formula	space group	system	method	atomic volume [Å³ per atom]	expt.
CCrMoN	P3m1	-	PET-OMat-S (machine-learned potential)	9.4	-
C12H13N3O5	P-1	-	r2SCAN+rVV10	8.8	-
GaN3Zn3	Pmn21	-	DFT-r2SCAN	11.5	-
C2P2Ti3V	P-3m1	uniaxial strain ε = +1.2% along [0001]	r2SCAN+D3(BJ)	12.0	-
In8IrLa2	P4/mmm	-	DFT-r2SCAN	25.3	volume = 24.79 Å³/atom (293 K, diffraction)
LaAuO2	R-3m	-	DFT-r2SCAN	19.4	-
LiNa2O6Pt2	C2/m	-	DFT-r2SCAN	11.7	-
A15 Nb3Si	-	-	DFT-PBEsol	16.2	Nb3Si (Pm-3m): volume = 18.79 Å³/atom (diffraction)
Cu3GaPd4	I4/mmm	-	DFT-r2SCAN	13.4	-
B6Mn2Y	Immm	-	DFT-r2SCAN	9.1	-
AlB2Mn2 MAB phase	-	uniaxial strain ε = -1% along [100]	r2SCAN+rVV10	8.8	unstrained AlB2Mn2 (Cmmm): volume = 9.35 Å³/atom (diffraction)
AsBrCd	P21/m	-	HSE06+D3(BJ)	27.9	-
In4Sn4Sr	P42/nmc	-	DFT-r2SCAN	29.7	-
CaLaMn2O6	Pmn21	-	r2SCAN+U	11.2	-
K2Fe2AlGaH12	C2	-1.5% biaxial strain in the (001) plane	PET-OMAD-S+D3(BJ) (machine-learned potential)	9.6	-
CoMoP	P21/m	-	DFT-r2SCAN	12.0	-